{"compound": "ZnInON", "space_group": "Pca21", "system": "300 K", "method": "DFT (r2SCAN)", "cubic force at classical thermal amplitudes (% of harmonic)": 20, "% of heat-carrying phonon scattering from 4ph processes": 8, "percentage of lattice thermal conductivity from wave-like tunnelling": 1}
{"compound": "barium bismuth plutonium oxide (BaBiPuO6)", "space_group": "P-31c", "method": "r²SCAN+U", "ΔE_f [eV atom⁻¹]": -2.28}
{"compound": "Ba2Ag3C8", "space_group": "R-3m", "method": "r²SCAN+rVV10", "mass density [g/cm³]": 5.17, "atomisation energy per atom [eV atom⁻¹]": 5.95, "D(E_F) [per eV per atom]": 0.216}
{"compound": "wurtz-stannite AgCd2GaS4", "method": "DFT (r2SCAN)", "B_0 [GPa]": 63}
{"compound": "Pb3SnTe4", "space_group": "R-3m", "method": "DFT-PBEsol", "lowest zone-center optical phonon frequency (negative if imaginary) [cm⁻¹]": 39.48}
{"compound": "Ta2Ru5B2P", "space_group": "P4/mbm", "method": "DFT (r2SCAN)", "nearest-neighbour Ru–B distance [Å]": 2.19, "nearest-neighbour Ru–P distance [Å]": 2.49, "nearest-neighbour Ta–B distance [Å]": 2.59}
{"compound": "huntite-type yttrium aluminium borate", "method": "diffusion Monte Carlo on cohesion (with LDA's fixed nodes, against r²SCAN)", "cohesive energy correction ΔE_coh from diffusion quantum Monte Carlo [eV atom⁻¹]": -0.02}
{"compound": "In0.4375Al0.5625P/Al0.8125Ga0.1875As heterojunction, (001) orientation, at the in-plane lattice constant of GaAs", "method": "HSE06 + SOC", "valence band offset ΔE_v (positive if lower in Al0.8125Ga0.1875As) [eV]": -0.359, "theoretical bandgap of In0.4375Al0.5625P [eV]": 2.177, "theoretical bandgap of Al0.8125Ga0.1875As [eV]": 1.967}
{"compound": "BiZnF5", "space_group": "C2/c", "method": "DFT (r2SCAN)", "electron mass parallel to the b-axis [m0]": 0.67, "effective electron mass at 2° to the a* axis [m0]": 0.76, "electron effective mass m_e* at 2° from c [m0]": 0.88}
{"compound": "Ti3Pt2Zn2", "space_group": "Cmmm", "method": "DFT (r2SCAN)", "average volume per atom [A^3/atom]": 15.1}
{"compound": "stibivanite (VSb2O5)", "space_group": "C2/c", "method": "r²SCAN+U", "C46 [GPa]": 0.2}
{"compound": "cubic Ir(110)/cubic TiW(110) [bcc (110)], fit 2", "method": "r²SCAN+rVV10", "work of interfacial separation [J/m2]": 6.93, "minimum distance across the interface d_min [Å]": 2.57, "Φ(Ir) − Φ(TiW) [eV]": 0.646}
{"compound": "ruthenium osmium boride (RuOs2B6)", "space_group": "Pmmn", "method": "DFT (r2SCAN)", "B_0 [GPa]": 315}
{"compound": "Ir-In-Ga compound Ir2InGa", "space_group": "P4/mmm", "method": "DFT (r2SCAN)", "lowest zone-center optical phonon frequency (negative if imaginary) [cm⁻¹]": 65.63}
{"compound": "(001) Zn2GeSiP4 surface", "space_group": "I-4", "system": "outermost layer a half-occupied layer of ZnGe, subsurface 2 P, from the bulk band edges", "method": "DFT (r2SCAN)", "conduction band minimum below the vacuum level [eV]": 3.35}
{"compound": "cesium silver telluride (CsAg5Te3)", "space_group": "P42/mnm", "method": "hybrid DFT (HSE06)", "average volume per atom [A^3/atom]": 28.6, "expt.": "volume 27.51 Å³/atom (diffraction)"}